First-principles data

At the HSE06@PBE level, Cd3SSeTe (space group Imm2, no. 44) shows a computed minimum direct band gap of 1.149 eV. At the LDA level, a two-dimensional crystal of MoTe2 (molybdenum(IV) telluride) (two monolayers stacked with a 180° twist, tellurium above molybdenum) shows a bilayer E_bind per unit area of 0.249 J/m^2. According to r2SCAN+rVV10, Cs2PdAs2 (space group Cmcm, no. 63) has an average volume per atom of 33.1 Å3/atom. At the PBEsol level, alpha-titanium (space group P63/mmc, no. 194) shows an electron-phonon resistivity at 300 K of 50.8 μΩ cm. As measured, it has a resistivity of 43 μΩ cm (hcp, 273 K). According to r2SCAN, L10 AuCu (space group P4/mmm, no. 123) has a density of states within about 0.2 eV of the Fermi energy of 0.281 states/eV per atom. At the Tersoff (force field) level, diamond-cubic germanium shows an average volume per atom of 22.6 Å3/atom. When Ge (Fd-3m) is measured, the volume is 22.63 Å³/atom (298 K, diffraction). At the r2SCAN+rVV10 level, NdSb (neodymium monoantimonide) (space group Fm-3m, no. 225) (remark: 4f moments left out) shows a magnetic moment per atom of 0.00 μB per atom. When it is measured, the saturation moment per atom is 1.405 μB (single crystal, in a saturating field, 1.8 K, high-field magnetization). According to r2SCAN+rVV10, Ca3SnN (space group Pnma, no. 62) has a magnetic moment per atom of 0.00 μB per atom.